Compound	Symmetry	observed	Functional	Remark	Highest zone-center phonon [cm-1]
tetragonal zircon bismuth orthovanadate	No. 141	highest zone-centre phonon = 858 cm⁻¹ (Raman)	PBEsol	without LO-TO splitting	861
CoRh2Hf	No. 123	-	r²SCAN	without LO-TO splitting	221